Computed values

Task: estimate the DFT (r2SCAN) result for Sr2MgTeO6 (space group C2/m).
Answer: static dielectric constant 14.4

Q: What does DFT-PBEsol give for LaAgOSe (space group P4/nmm) (remark: doubtful)?
A: The static dielectric constant is 22.0.

Task: estimate the r2SCAN and HSE06 result for Cu3Nb2O8 (space group P-1).
Answer: static dielectric constant 14.8
As measured, Cu3Nb2O8 (P-1) has a static permittivity of 15.1 (polycrystal, 95% dense, Hakki-Coleman microwave resonator).

Q: What does DFT-PBEsol give for SnSe2 (tin diselenide) (space group I-42d) (fixed GeSe2 cell) (remark: doubtful)?
A: The static dielectric constant is 16.5.
Measurements on unstrained SnSe2 (P-3m1) find a static permittivity of 10 (along c, infrared reflectivity).